Computed values

TaWRh<sub>6</sub> intermetallic (P4/mmm); r²SCAN; states at the Fermi level per eV per atom of its element (Ta 5d): 0.19; states at the Fermi level per eV per atom of its element (W 5d): 0.32; states at the Fermi level per eV per atom of its element (Rh 4d): 0.60
C<sub>18</sub>H<sub>10</sub>Ca<sub>2</sub>CuO<sub>14</sub> (P-1); r2SCAN+rVV10 shifted to the HSE06 gap; refractive index at long wavelengths: 1.77; electronic permittivity: 3.12; refractive index at 589 nm: 1.81; birefringence at long wavelengths: 0.302; birefringence at 589 nm: 0.332; Abbe number: 26
barium iridium niobium oxide Ba<sub>4</sub>Ir<sub>3</sub>NbO<sub>12</sub> (R-3m); r2SCAN shifted to the HSE06 gap; computed onset above band gap: 0.47 eV; onset of direct absorption at 10 per μm: 1.97 eV; efficiency of an ideal solar cell 0.5 μm thick by direct absorption: 18.8 %
Hf4PdPt3Ge4 (P-43m); r²SCAN; lowest optical phonon at the zone centre (negative if imaginary): 97.33 cm⁻¹
Cd<sub>4</sub>TeSe<sub>3</sub> (R3m), hydrogen interstitial; HSE; transition level above valence band (+1/0): 0.90 eV; transition level below conduction band (+1/0): 0.01 eV
SrSi on GaN(0001); r²SCAN; interface energy: 0.71 J/m²
MgZn3S2Te2 (C2), -0.8% uniaxial strain along [100]; GGA-PBEsol; energy relative to the unstrained cell: 0.256 meV/atom; uniaxial stress, positive in tension: -0.423 GPa
SnSTe (P-3m1); r2SCAN+rVV10; lowest optical phonon at the zone centre (negative if imaginary): 22.25 cm⁻¹
MgMnPt<sub>2</sub> intermetallic (Pmmm), under 4.5 GPa; r²SCAN; longest distance from Pt to its first shell of neighbours: 2.911 Å; change in volume: -2.689 %
tetragonal Hf<sub>5</sub>Te<sub>4</sub>(110) on a tetragonal NbP(001) substrate; r2SCAN+rVV10; shortest distance across: 2.67 Å
film of orthorhombic Rb<sub>2</sub>P<sub>3</sub>(011) on tetragonal InGaSb<sub>2</sub>(001) [zincblende (100)]; r2SCAN+rVV10 with HSE06 band edges; valence offset (film less substrate): -0.481 eV; conduction offset (film less substrate): 0.763 eV
Zn<sub>5</sub>Se<sub>4</sub>S (R3m); HSE06+D3; computed least direct gap: 2.55 eV; density: 5.19 g/cm³; energy above competing phases: 8 meV/atom [observed: ZnS0.2Se0.8 (P63mc): band gap = 2.84 eV (nanostructure, UV-vis absorption edge)]
Ba<sub>3</sub>Tb<sub>2</sub>O<sub>5</sub>Cl<sub>2</sub> (I4/mmm); r²SCAN; electrons per atom (filled shells, Cl 3p): 5.7; band centre from the valence band top (filled shells, Cl 3p): -2.76 eV
Mo<sub>2</sub>Ni<sub>3</sub>Ir<sub>4</sub> intermetallic (C2/m); r²SCAN; computed band gap: 0.00 eV
Mg<sub>3</sub>Cu<sub>4</sub>Al<sub>2</sub> intermetallic (C2/m); r²SCAN; plasma frequency: 4.80 eV; rms Fermi velocity: 7.29 ×10⁵ m/s; resistivity times mean free path: 16.8 ×10⁻¹⁶ Ω m²; lowest plasma frequency: 4.60 eV; highest plasma frequency: 5.04 eV; resistivity times mean free path along best axis: 16.0 ×10⁻¹⁶ Ω m²
cesium mercury tantalum chloride CsHgTaCl<sub>6</sub> (P312); r2SCAN+rVV10; mean Bader basin volume (Cs): 39.3 Å³; mean Bader basin volume (Hg): 41.7 Å³; mean Bader basin volume (Ta): 10.9 Å³; mean Bader basin volume (Cl): 31.7 Å³